DFT results

Compound	Space group	System	Functional	Remark	Result	experimental value
Ag$_5$In	R32	-	r2SCAN	-	shear modulus 26.9 GPa; Young's modulus 73.9 GPa; Poisson ratio 0.37; density 10.1 g/cm³; hydrostatic bulk modulus 97.9 GPa; universal anisotropy index 0.41	-
layered perovskite Sr2RuO4	I4/mmm	-	AM05	-	lattice constant a 3.835 Å; lattice constant c 12.713 Å	a = 3.873, c = 12.732 Å (diffraction)
calcium metastannate (CaSnO$_3$)	R-3	Vac$_{\mathrm{O}}$	HSE06	further charges may be stable	transition level above valence band (+2/+1) 2.76 eV; transition level below conduction band (+2/+1) 2.04 eV; transition level above valence band (+1/0) 2.93 eV; transition level below conduction band (+1/0) 1.87 eV	-
CsCuScF6	Imma	-	r²SCAN+U	-	net magnetic moment 0.00 μB per atom	-
Sc$_2$ZrZn$_2$	Cmcm	-	r2SCAN	-	shear modulus 42.1 GPa; Young's modulus 108 GPa; Poisson ratio 0.29; density 5.31 g/cm³; hydrostatic bulk modulus 84.5 GPa; universal anisotropy index 1.5	-
Sc$_3$MgO	Cm	-	r2SCAN	-	plasma frequency 1.68 eV; rms Fermi velocity 1.84 ×10⁵ m/s; resistivity times mean free path 34.1 ×10⁻¹⁶ Ω m²; lowest plasma frequency 1.41 eV; highest plasma frequency 2.03 eV; resistivity times mean free path along best axis 24.6 ×10⁻¹⁶ Ω m²	-
NaCaUCl$_6$	P-31c	-	r²SCAN+U	-	field gradient Vzz (Na) 0.112 ×10²¹ V/m²; field gradient's asymmetry (Na) 0.00; quadrupole coupling size (Na) 0.282 MHz; highest NQR line (Na) 0.141 MHz; field gradient Vzz (Ca) 0.58 ×10²¹ V/m²; field gradient's asymmetry (Ca) 0.00	-
PdNiSi$_2$	Pmm2	-	HSE06	-	theoretical band gap 0.00 eV	-
Mn$_2$FeNbO$_6$	R3	-	r²SCAN+U	-	rms displacement along one axis at 0 K (Mn) 0.044 Å; rms displacement along one axis at 0 K (Fe) 0.040 Å; rms displacement along one axis at 0 K (Nb) 0.033 Å; rms displacement along one axis at 0 K (O) 0.056 Å	-
Y$_6$Si$_2$TeS$_3$	C2/m	-	r2SCAN	-	absorption of a small sphere in water (400 to 700 nm) 18 μm²/μm³; absorption of a small sphere in water (700 to 1350 nm) 11 μm²/μm³	-
NbCoAuZn	P4mm	-	r2SCAN	-	mean Bader basin volume (Nb) 14.4 Å³; mean Bader basin volume (Co) 13.3 Å³; mean Bader basin volume (Au) 19.8 Å³; mean Bader basin volume (Zn) 11.9 Å³	-
TaNi$_4$Ga	C2/m	-	r2SCAN	-	mean Bader basin volume (Ta) 12.9 Å³; mean Bader basin volume (Ni) 11.9 Å³; mean Bader basin volume (Ga) 12.0 Å³	-
GeSeH$_2$	Cm	on the lattice of GeSH2	DD-RSH-CAM	-	theoretical smallest direct gap 3.648 eV	-
RbDyS$_2$	R-3m	mobile electrons	HSE06	-	highest power factor over relaxation time (300 K) 12 ×10¹⁰ W/(m K² s); highest power factor over relaxation time (600 K) 33 ×10¹⁰ W/(m K² s); highest power factor over relaxation time (900 K) 59 ×10¹⁰ W/(m K² s)	-
GaBP$_2$	P3m1	-	LDA	doubtful: it includes the strain energy of another functional's geometry	formation energy -0.12 eV per atom	-
VCo$_3$	Pm-3m	+0.8% biaxial strain in the (001) plane	LDA	-	density of states within about 0.2 eV of the Fermi level 0.860 states/eV per atom; mean Fermi velocity 2.827 10⁵ m/s; energy relative to the unstrained cell 1.842 meV/atom; mean in-plane stress, positive in tension 3.723 GPa	-